## RuRb2Cl4Br2 (I4/mmm, tetragonal), (100) facet, d_slab = 14.2 Å
r2SCAN results
remark: doubtful: the run may have ended in a false, metastable or unconverged electronic or spin state
surface EA: 5.81 eV

## Al5Zn (P-6m2)
mBEEF results
atomic volume: 16.0 Å^3/atom

## Pb4MgSe5 (C2/m, monoclinic), (110) facet, d_slab = 12.0 Å
WC results
remark: doubtful: it includes the strain energy of another functional's geometry
surface energy γ: 0.52 J/m^2

## TlI-type TlBr
r2SCAN+rVV10 results
atomic volume: 32.7 Å^3/atom
experiment: TlBr (Pm-3m): volume = 31.52 Å³/atom (diffraction)

## MoW2Te2Se2S2 (P3m1, trigonal)
HSE06 results
computed bandgap energy: 0.19 eV

## Pb2GaAlZn4Ba2 (Amm2, orthorhombic)
HSE06 results
heat of formation: -0.33 eV atom⁻¹

## GaCoY2C (P4/mmm, tetragonal)
r2SCAN results
largest sphere-integrated spin magnetisation: 1.45 μ_B

## Mg4RhPd2Au (R-3m), -2% uniaxial strain along [0001]
PBEsol results
minimum optical phonon frequency ω_min at the Γ point (imaginary modes negative): 77.45 1/cm

## Al4Na14O13 (P2_1/c, monoclinic)
HSE06 results
computed bandgap energy: 4.14 eV

## TcNb8 (I4/mmm, tetragonal)
r2SCAN with the coupling to phonons results
r2SCAN electronic specific heat coefficient γ, including any spin-orbit correction: 58.27 mJ/(mol K²)

## AgMg4Sc (P4/mmm, tetragonal)
r2SCAN results
electric field gradient (EFG) Vzz at scandium nuclei: 1.51 ×10²¹ V/m²
asymmetry parameter of the electric field gradient at Sc: 0.00
Sc NQCC (absolute value): 8.05 MHz
maximum scandium nuclear quadrupole resonance (NQR) frequency: 1.72 MHz
electric field gradient (EFG) Vzz at silver nuclei: -0.70 ×10²¹ V/m²
asymmetry parameter of the electric field gradient at Ag: 0.00

## Ge7S3Se4 (R3m)
PET-OMAD-S (machine-learned potential) results
minimum optical phonon frequency ω_min at the Γ point (imaginary modes negative): 35.16 1/cm
average lattice thermal conductivity at 300 K: 1.842 W m⁻¹ K⁻¹
lattice contribution to the thermal conductivity normal to the c axis at 300 K: 2.052 W m⁻¹ K⁻¹
lattice thermal conductivity parallel to c (300 K): 1.422 W m⁻¹ K⁻¹
isotopically pure lattice thermal conductivity κ_pure at 300 K, averaged over x, y and z: 1.856 W m⁻¹ K⁻¹